Task: estimate the DFT (r2SCAN) result for tetragonal Ba$_{2}$ScO$_{3}$F (space group I4mm).
Answer: largest shear thickness coupling k2 3.4 %, largest clamped film e31f 0.55 C/m² and largest harvesting figure 2.5 GPa

Q: What does r2SCAN with HSE06 band edges give for substitutional yttrium on the strontium site (Y$_{\mathrm{Sr}}$) in rhombohedral Sr$_{2}$O(CN$_{2}$) (space group R$\bar{3}$m) (at the defect's most favorable μ limit) (remark: further charges may be stable)?
A: The formation energy with Fermi level at valence band top (charge +1) is -2.52 eV and the formation energy with Fermi level at valence band top (charge -1) is 6.70 eV.

Q: What does r2SCAN shifted to the HSE06 gap give for monoclinic ZrO$_{2}$ (space group C2/m)?
A: The refractive index at long wavelengths is 1.93, the electronic permittivity is 3.74, the refractive index at 589 nm is 1.97, the birefringence at long wavelengths is 0.059, the birefringence at 589 nm is 0.064 and the Abbe number is 39.
As measured, ZrO2 (baddeleyite, P21/c) has a size of the birefringence of 0.07 (greatest minus least index). As measured, ZrO2 (phase not stated) has a refractive index of 2.13. As measured, ZrO2 (tetragonal, P42/nmc) has an electronic permittivity of 4.9 (average over directions).

Task: estimate the DFT (r2SCAN) result for rhombohedral Na$_{3}$MnPu$_{3}$S$_{8}$ (space group R$\bar{3}$m).
Answer: magnetisation 0.59 T and spin polarisation at Fermi level 100 %

Q: What does hybrid DFT (HSE06) give for mobile electrons in rhombohedral Na$_{3}$SmBr$_{6}$ (space group R$\bar{3}$)?
A: The highest power factor over relaxation time (300 K) is 13 ×10¹⁰ W/(m K² s), the highest power factor over relaxation time (600 K) is 14 ×10¹⁰ W/(m K² s) and the highest power factor over relaxation time (900 K) is 13 ×10¹⁰ W/(m K² s).

Task: estimate the DFT (r2SCAN) result for α-TeO$_{2}$ (+2.4% [100] uniaxial strain).
Answer: lowest optical phonon at the zone centre (negative if imaginary) 60.81 cm⁻¹, mean electronic relative permittivity 4.996 and long-wavelength refractive index (mean over directions) 2.235
Experiment gives unstrained TeO2 (alpha, tetragonal paratellurite, P41212) an electronic permittivity of 5.38 (single crystal, along c, 300 K, FT-IR reflectance). Experiment gives unstrained TeO2 (paratellurite, P41212) a refractive index of 2.41 (single crystal).

Q: What does hybrid DFT (HSE06) give for the (110) surface of TiNi2Cu (space group P4/mmm) (4.3 Å film) (remark: doubtful: it includes the strain energy of another functional's geometry)?
A: The surface energy is 1.75 J/m².

Q: What does rev-vdW-DF2 give for tetragonal Ti$_{2}$RuZn (space group P4/mmm)?
A: The theoretical band gap is 0.00 eV.

Q: What does DFT (r2SCAN) give for hexagonal La$_{2}$Ni$_{2}$GeP (space group P$\bar{6}$m2) (remark: metallic, and in good metals electrons carry most of the heat)?
A: The electronic thermal conductivity by Wiedemann Franz at 300 K is 15 W/(m K), the bulk over shear modulus is 2.50, the longitudinal sound speed is 4.79 km/s, the transverse sound speed is 2.45 km/s, the mean sound speed is 2.74 km/s, the Debye temperature is 300 K and the minimum lattice thermal conductivity is 0.73 W/(m K).

Q: What does DFT (r2SCAN) give for the (010) facet of orthorhombic Sr$_{2}$IrAuIn$_{4}$ (space group Amm2) (thickness t = 6.7 Å) (remark: doubtful)?
A: The density of states within about 0.2 eV of the Fermi level is 0.622 states/eV per atom.

Task: estimate the r2SCAN+DMFT at 600 K result for orthorhombic Ni$_{3}$Mo$_{7}$O$_{20}$ (space group Cmmm) (double counting: following, bands: r2scan, kelvin: 600).
Answer: magnetic ions' share of the states at the poorer edge of that gap 0.00 %

Q: What does DFT (r2SCAN) give for monoclinic Ca$_{4}$Mg$_{2}$As$_{2}$BiSb (space group Cm)?
A: The lattice constant a is 16.60 Å, the lattice constant b is 4.429 Å, the lattice constant c is 7.726 Å, the density is 4.031 g/cm³, the mean distance to the nearest neighbour is 2.829 Å and the β of the conventional cell is 90.24 °.

Q: What does r2SCAN with HSE06 band edges give for the silver vacancy (V$_{\mathrm{Ag}}$) in tetragonal AgCd$_{2}$AlS$_{4}$ (space group I$\bar{4}$2m) (at the defect's most favorable μ limit) (remark: further charges may be stable)?
A: The formation energy with Fermi level in mid gap is 0.41 eV.

Q: What does r2SCAN+rVV10 give for Ba$_{2}$Nb$_{5}$O$_{9}$(001) [P4/mmm] deposited on Si$_{2}$N$_{2}$O(010) [Cmc2$_{1}$] (remark: this method failed a lab check: work of separation)?
A: The work of separation is 1.46 J/m².

Task: estimate the PET-OMAD-S (machine-learned potential) result for orthorhombic MgCdZn$_{2}$Te$_{4}$ (space group Amm2).
Answer: lowest optical phonon at the zone centre (negative if imaginary) 12.59 cm⁻¹

Q: What does HSE06+D3(BJ) give for triclinic P$_{4}$SeO$_{7}$ (space group P$\bar{1}$)?
A: The theoretical band gap is 4.49 eV.

Task: estimate the DFT (r2SCAN) result for rhombohedral Fe$_{6}$IrGe (space group R$\bar{3}$m).
Answer: electrons per atom (filled shells, Fe 3d) 6.7, band centre from the Fermi level (filled shells, Fe 3d) -2.85 eV, electrons per atom (filled shells, Ir 5d) 8.1, band centre from the Fermi level (filled shells, Ir 5d) -3.52 eV, electrons per atom (filled shells, Ge 4s) 1.5 and band centre from the Fermi level (filled shells, Ge 4s) -9.98 eV

Task: estimate the r2SCAN+rVV10 shifted to the HSE06 gap result for CsNaPtCl6 (space group P312).
Answer: onset of direct absorption at 1 per μm 3.68 eV, theoretical onset above band gap 0.03 eV, onset of direct absorption at 10 per μm 4.45 eV, direct absorption at 589 nm 0.00 per μm and efficiency of an ideal solar cell 0.5 μm thick by direct absorption 0.6 %

Q: What does r2SCAN+U give for rhombohedral NiCr$_{2}$GeO$_{6}$ (space group R3)?
A: The mean on site force constant (Ni) is 207 N/m, the mean on site force constant (Cr) is 375 N/m, the mean on site force constant (Ge) is 403 N/m and the mean on site force constant (O) is 254 N/m.

Q: What does DFT (r2SCAN) give for monoclinic Ni$_{7}$Ga$_{3}$ (space group C2/m)?
A: The formation energy is -0.30 eV per atom.

Task: estimate the r2SCAN+rVV10 result for LiSH·H2O (space group C2/m).
Answer: elastic constant (C44) 5.6 GPa, elastic constant (C55) 12.7 GPa, elastic constant (C66) 16.3 GPa, elastic constant (C15) 10.0 GPa, elastic constant (C25) 5.6 GPa and elastic constant (C35) -5.1 GPa

Task: estimate the r2SCAN+rVV10 result for amorphous 75ZnO-25SnO$_{2}$ (mol%) (remark: a learned potential made the glass).
Answer: mean Born charge (O) -2.07 e, mean Born charge (Sn) 3.90 e and mean Born charge (Zn) 2.12 e

Q: What does DFT (r2SCAN) give for hexagonal LaMn$_{6}$As$_{4}$ (space group P$\bar{6}$m2)?
A: The mean Bader basin volume (La) is 20.9 Å³, the mean Bader basin volume (Mn) is 13.2 Å³ and the mean Bader basin volume (As) is 23.1 Å³.

Q: What does DFT (r2SCAN) give for tetragonal Sc$_{2}$MgPt$_{3}$ (space group P4/mmm)?
A: The interband ε2 (3 eV) is 4.9 and the interband ε2 (5 eV) is 13.

Q: What does vdW-DF2 give for ZnTe (space group F-43m)?
A: The elastic constant C33 is 51.2 GPa, the elastic constant C44 is 24.9 GPa and the elastic constant C66 is 24.9 GPa.
In the lab, ZnTe (F-43m) shows a C44 of 31.2 GPa (300 K).

Task: estimate the r2SCAN+rVV10 result for a-Sb$_{20}$Se$_{80}$.
Answer: harmonic heat capacity (500 K) 0.281 J/(g K) and harmonic heat capacity (600 K) 0.282 J/(g K)

Q: What does r2SCAN+rVV10 give for monoclinic ordered Mg$_{0.5}$Cd$_{0.5}$Se (space group Cm)?
A: The mean Bader basin volume (Mg) is 6.8 Å³, the mean Bader basin volume (Cd) is 22.0 Å³ and the mean Bader basin volume (Se) is 39.9 Å³.

Task: estimate the DFT (r2SCAN) result for the (101) surface of V5SiB2 (space group I4/mcm) (ending in V over Si and, on the other side, ending in B over V and V).
Answer: mean surface energy 3.57 J/m² and mean tensile surface stress averaged over directions 2.5 N/m

Task: estimate the hybrid DFT (HSE06) result for the (100) facet of tetragonal Zr$_{2}$PtGa$_{2}$ (space group P4/mbm) (thickness t = 16.2 Å).
Answer: density of states within about 0.2 eV of the Fermi level 0.376 states/eV per atom

Q: What does DFT (r2SCAN) give for tetragonal CaNiRhAs$_{2}$ (space group P4/nmm)?
A: The shear modulus is 44.5 GPa, the Young's modulus is 119 GPa, the Poisson ratio is 0.34, the density is 6.96 g/cm³, the hydrostatic bulk modulus is 121 GPa and the universal anisotropy index is 0.24.

Q: What does DFT (LDA) give for trigonal Nb$_{4}$CN$_{3}$ (space group P$\bar{3}$m1)?
A: The density of states within about 0.2 eV of the Fermi level is 0.310 states/eV per atom.

Q: What does DFT (r2SCAN) give for tetragonal BaMgZnIn$_{2}$ (space group I$\bar{4}$m2)?
A: The states at the Fermi level per eV per atom of its element (Ba 5d) is 0.50, the states at the Fermi level per eV per atom of its element (Zn 3d) is 0.008, the states at the Fermi level per eV per atom of its element (In 5s) is 0.040 and the states at the Fermi level per eV per atom of its element (In 5p) is 0.59.